According to r²SCAN+rVV10, triclinic Ag<sub>3</sub>Au<sub>5</sub>S<sub>4</sub> (space group P-1, triclinic) has a volumetric mass density of 8.99 g cm⁻³ and a cohesive energy of 3.47 eV atom⁻¹.
At the PBE level, rhombohedral RbKIBr (space group R3m, rhombohedral) shows a volumetric mass density of 3.08 g cm⁻³, an E<sub>compound</sub> − E<sub>competing</sub> phases of 11 meV/atom and a cohesive energy of 2.72 eV atom⁻¹.
At the PBEsol level, orthorhombic lanthanum monosilicide (space group Cmcm, orthorhombic) shows a V/N of 25 Å^3/atom. Experiment gives LaSi (Pnma) a volume of 25.16 Å³/atom (diffraction).
According to r2SCAN, CaEu2(BO3)2 (space group R-3m) has a ΔH<sub>f</sub> of -3.0 eV atom⁻¹.
According to r²SCAN+rVV10, orthorhombic CsIn<sub>2</sub>C<sub>4</sub> (space group Pmma, orthorhombic) has a net magnetization of 0.0 μ_B/atom.
At the r2SCAN level, tetragonal TlGe<sub>2</sub>I<sub>5</sub> (space group I4/mcm, tetragonal) shows a volumetric mass density of 5.40 g cm⁻³, an E<sub>compound</sub> − E<sub>competing</sub> phases of 56 meV/atom and a cohesive energy of 2.38 eV atom⁻¹.
At the DD-r²SCANH with spin-orbit coupling level, rhombohedral cadmium orthotellurate (space group R3, rhombohedral) shows a calculated bandgap of 3.2 eV.
At the r2SCAN level, wolframite indium tantalate (remark: without LO-TO splitting) shows a top zone-centre optical mode of 821 1/cm. In the lab, it shows a highest zone-centre phonon of 829 cm⁻¹ (powder, Raman scattering).
According to PBEsol, orthorhombic SnGeSi<sub>2</sub>O<sub>8</sub> (space group Cmmm, orthorhombic) has a longest O bond length in the first coordination shell of 2.209 Å.
At the r2SCAN level, trigonal Na<sub>2</sub>Sr<sub>2</sub>Ir<sub>2</sub>O<sub>9</sub> (space group P321, trigonal) shows a volumetric mass density of 6.57 g cm⁻³, an E<sub>compound</sub> − E<sub>competing</sub> phases of 27 meV/atom and a cohesive energy of 4.72 eV atom⁻¹.
At the PBE level, orthorhombic DyAlGe (space group Cmcm, orthorhombic) shows a ΔH<sub>f</sub> of -0.7 eV atom⁻¹.
At the DD-r²SCANH with spin-orbit coupling level, monoclinic LuCu<sub>2</sub>ScS<sub>4</sub> (space group Pm, monoclinic) shows a calculated bandgap of 2.0 eV.